Simulation summary

compound & space group & case & method & remark & result & measured \\
\hline
monoclinic P$_4$S$_6$ & P2$_1$/c & - & r2SCAN+rVV10 & - & average QTAIM charge of P 0.96 e; average QTAIM charge of S -0.64 e & - \\
tetragonal YSbO$_2$F$_2$ & P-4m2 & - & PBEsol & - & hole effective mass (harmonic mean over directions) 1.138 m_e; median optical transition energy 6.358 eV & - \\
tetragonal Au$_3$Cd & I4/mmm & uniaxial [110] strain of +1% & PET-OMat-S (machine-learned potential) & - & average volume per atom 18.6 A^3/atom & unstrained Au3Cd (P4/mmm): volume 17.46 Å³/atom (diffraction) \\
Ta3Ag & Cmmm & - & r2SCAN & - & shortest Ag–Ag bond length 2.80 Å; shortest Ta–Ta bond length 2.80 Å & - \\
Ba3InSn2O9 & P-3m1 & - & r2SCAN & - & calculated total gap width in the non-metallic spin channel 2.43 eV & - \\
sinoite (Si$_2$ON$_2$) & - & - & r2SCAN+rVV10 & - & lowest Γ-point optical vibrational wavenumber 191 1/cm; highest zone-centre vibrational frequency including the LO shift 1228 1/cm & - \\
monoclinic Ni$_3$O(OH)$_4$ & C2/m & - & r2SCAN+U & the magnetic order is undecided & largest local moment 1.70 Bohr magnetons; saturation magnetisation μ_0M_s 0.00 T; energy by which FM order is favored over the best competing order -31 meV per magnetic atom & - \\
monoclinic Y$_{10}$PN & P2/m & - & HSE06 & - & formation energy from the elements -0.53 eV atom⁻¹ & - \\
rhombohedral LaY$_2$Co$_9$ & R-3m & - & r2SCAN & - & Fermi-level DOS projected onto La 5d orbitals (per eV per La atom) 0.41; Fermi-level DOS projected onto La 4f orbitals (per eV per La atom) 0.13; Fermi-level DOS projected onto Y 4d orbitals (per eV per Y atom) 0.42; Fermi-level DOS projected onto Co 3d orbitals (per eV per Co atom) 0.84 & - \\
tetragonal CsSrBr$_2$Cl & P4/mbm & - & r2SCAN+rVV10 & - & energy above hull (E$_{hull}$) 46 meV per atom; cohesive energy E$_c$ 3.81 eV atom⁻¹; D$_{calc}$ 3.56 g/cm³ & - \\
tetragonal PbTiO$_3$ & P4mm & - & DD-PBE0 & - & calculated band-gap energy 2.86 eV & - \\
tetragonal ordered Hf$_{0.8}$Zr$_{0.2}$N & I4/m & - & RPBE & - & CO adsorption energy using the revised PBE functional of Hammer, Hansen and Nørskov -0.88 eV & - \\